Simulation summary

r2SCAN+rVV10 run on Ba2InAsO (P21/m) finished: average electron effective mass = 0.36 m₀
r2SCAN + SOC run on ordered SnTe0.75Se0.25 (Cmmm), electron transport (remark: The undoped crystal's own electrons and holes change the coefficient by 10 μV/K or more up to 10¹⁹ per cm³ at 300 K, up to 10²⁰ at 600 K and up to 10²⁰ at 900 K, and the second set's often at heavier doping and lower temperature too. Those values, of which some even have their sign reversed, hang on the overlap, and on giving electrons and holes the same relaxation time. r2SCAN can close a real gap. HSE06 gives these bands no gap) finished: thermoelectric power (TEP) at 300 K with doping of 1e+18 per cubic centimetre = -43 μV/K, thermoelectric power (TEP) at 300 K with doping of 1e+19 per cubic centimetre = -91 μV/K, thermoelectric power (TEP) at 300 K with doping of 1e+20 per cubic centimetre = -59 μV/K, thermoelectric power (TEP) at 300 K with doping of 1e+21 per cubic centimetre = -48 μV/K
rev-vdW-DF2 run on Hf2Zr2S5Se3 (Pm) finished: directionally averaged hole effective mass (harmonic mean) = 0.258 m₀
r²SCAN run on tetragonal scheelite bismuth vanadium tetraoxide, biaxially strained by -1% in the (001) plane finished: static k value = 62.5 [measured: unstrained BiVO4 (C2/c): static permittivity 68 (polycrystal, microwave measurement at 5 GHz)]
r²SCAN run on Co5Fe3 (Im-3m) finished: electronic density of states at the Fermi level N(EF) = 0.58 per eV per atom
r2SCAN+U and HSE06 run on BMg2O5V (Pbam) finished: frequency ω of the strongest infrared-active mode = 1234 cm-1, maximum IR mode intensity = 1432 km/mol, total infrared absorption intensity = 7065 km/mol, highest LO frequency of the IR-active modes = 1371 cm-1
r2SCAN+rVV10 run on Ag2Br6Te (R-3) finished: ΔE_hull = 3 meV per atom, cohesive energy = 2.38 eV/atom, ρ = 5.23 g cm⁻³, spin-orbit-corrected formation energy per atom = -0.404 eV/atom
r²SCAN run on Bi4Nb5 (I4/m) finished: electronic density of states at the Fermi level N(EF) = 0.49 per eV per atom
r2SCAN + SOC run on BiInS2 (C2/c), electron transport (remark: The undoped crystal's own electrons and holes change the coefficient by 10 μV/K or more up to 10²¹ per cm³ at 300 K, up to 10²¹ at 600 K and up to 10²¹ at 900 K, and the second set's often at heavier doping and lower temperature too. Those values hang on the overlap, and on giving electrons and holes the same relaxation time. r2SCAN can close a real gap. HSE06 gives these bands no gap) finished: thermoelectric power (TEP) at 900 K with doping of 1e+18 per cubic centimetre = -6 μV/K, thermoelectric power (TEP) at 900 K with doping of 1e+19 per cubic centimetre = -5 μV/K, thermoelectric power (TEP) at 900 K with doping of 1e+20 per cubic centimetre = -5 μV/K
r²SCAN run on CrLiO3 (R3c) finished: bulk modulus K = 93 GPa
HSE06 run on CsO24Ti4TlV6 (R-3), temperature: 300 finished: largest eigenvalue of the κl tensor at 300 K (HSE06 + BTE) = 1.50 W/(m K), directionally averaged lattice thermal conductivity κL of the isotopically pure crystal at 300 K from the HSE06 phonon BTE = 1.48 W/(m K), fraction of the scattering of heat-carrying phonons arising from four-phonon (4ph) processes in an HSE06 Boltzmann transport calculation at 300 K = 17.9 %, Λ50 at 300 K (phonon BTE, HSE06) = 1.5 nm, 300 K lattice thermal conductivity (LTC) along a from the Peierls–Boltzmann equation using HSE06 = 1.47 W/(m K), lattice thermal conductivity along the b axis at 300 K from the Boltzmann transport equation with HSE06 = 1.47 W/(m K)
r²SCAN run on CuInZr2 (I4/mmm) finished: magnitude of the In quadrupole coupling constant = 14.8 MHz, highest In NQR frequency = 2.47 MHz
r²SCAN run on Cl2CsF6Re (P21/c) finished: saturation magnetization = 0.11 T
r2SCAN+rVV10 run on C20H6F10N2 (P-1) finished: modulus of elasticity in shear = 6.6 GPa, modulus of elasticity in tension = 17.5 GPa, Poisson ratio (ν) = 0.32, ρ = 1.94 g cm⁻³, incompressibility K = 14.2 GPa, universal anisotropy index (5G_V/GR + KV/KR − 6) = 9.7
HSE06 + SOC run on PPtSc (Pnma), valence-band holes finished: thermoelectric power (TEP) at 300 K with doping of 1e+18 per cubic centimetre = -7 μV/K, thermoelectric power (TEP) at 300 K with doping of 1e+19 per cubic centimetre = -7 μV/K, thermoelectric power (TEP) at 300 K with doping of 1e+20 per cubic centimetre = -1 μV/K, thermoelectric power (TEP) at 300 K with doping of 1e+21 per cubic centimetre = 16 μV/K
r2SCAN+U run on CuF6FeMg (P42nm) finished: ΔE_hull = 32 meV per atom, ρ = 4.17 g cm⁻³
r2SCAN+rVV10 run on Br2PaSe (P21/m) finished: absolute local spin moment on Pa including SOC = 0.86 μB
r2SCAN+U run on LaNiB3O7 (Cmme) finished: modulus of elasticity in shear = 123 GPa, modulus of elasticity in tension = 308 GPa, Poisson ratio (ν) = 0.25, ρ = 5.19 g cm⁻³, incompressibility K = 206 GPa, universal anisotropy index (5G_V/GR + KV/KR − 6) = 0.13
r²SCAN run on YLu (P-6m2), 3 + 3 superlattice finished: density of states within about 0.4 eV of the Fermi energy = 1.552 states/eV per atom
r2SCAN+U run on α-MnMoO4 (C2/m) finished: magnetic moment per atom = 0.00 μB/atom
TM run on Ag2AlInLa (I4mm), SL with (m, n) = (1, 1) finished: calculated band gap = 0.00 eV
r2SCAN+rVV10 run on Ag2Bi2Al2S3Cl8 (P-62c), (0001) surface, ending in Cl over Al, from the bulk band edges finished: surface electron affinity (EA) = 4.75 eV
r²SCAN run on Cu2S4ZnZr (I-42m) finished: Kurtz–Perry effective second-harmonic generation coefficient dKP = 32.6 pm/V, d_max for E(2ω) ∥ E(ω) = 44.5 pm/V, nonlinear optical Miller delta δM = 0.089 pm/V
r²SCAN run on Ag2GaMgSr (Imm2) finished: formation energy per atom = -0.27 eV/atom
r2SCAN+rVV10 with HSE06 band edges run on Ru(0001) on Al2O3(01−12) (corundum structure) finished: n-type Schottky barrier = 4.19 eV
r²SCAN run on Au2CLa6O (P21/c) finished: modulus of elasticity in shear = 24.5 GPa, modulus of elasticity in tension = 65.8 GPa, Poisson ratio (ν) = 0.34, ρ = 7.97 g cm⁻³, incompressibility K = 69.2 GPa, universal anisotropy index (5G_V/GR + KV/KR − 6) = 0.13
r²SCAN run on AgAu4V (Pmmm) finished: occupation n_3d per V atom = 3.8, V 3d-band center vs. EF (occupied states) = -1.55 eV, occupation n_4d per Ag atom = 9.9, Ag 4d-band center vs. EF (occupied states) = -4.56 eV, occupation n_5d per Au atom = 9.7, Au 5d-band center vs. EF (occupied states) = -4.60 eV
r²SCAN run on Ca2Pd3Pt (R-3m) finished: formation energy per atom = -0.80 eV/atom
HSE06 run on Ba2Pb (Fm-3m) finished: magnetic moment per atom = 0.00 μB/atom
HSE06 run on Bi2Rb2S6U (C2/m) finished: calculated minimum direct energy gap = 2.69 eV
PBEsol run on Na2CrF4 (P21/c), (010) surface, 4.7 Å film finished: magnetic moment per atom = 0.57 μB/atom
HSE06 + SOC run on AgSn2(PO4)3 (R-3c), holes (remark: The holes are so heavy that they may hop rather than move in bands, which the calculation assumes) finished: thermoelectric power (TEP) at 900 K with doping of 1e+18 per cubic centimetre = 790 μV/K, thermoelectric power (TEP) at 900 K with doping of 1e+19 per cubic centimetre = 591 μV/K, thermoelectric power (TEP) at 900 K with doping of 1e+20 per cubic centimetre = 393 μV/K, thermoelectric power (TEP) at 900 K with doping of 1e+21 per cubic centimetre = 192 μV/K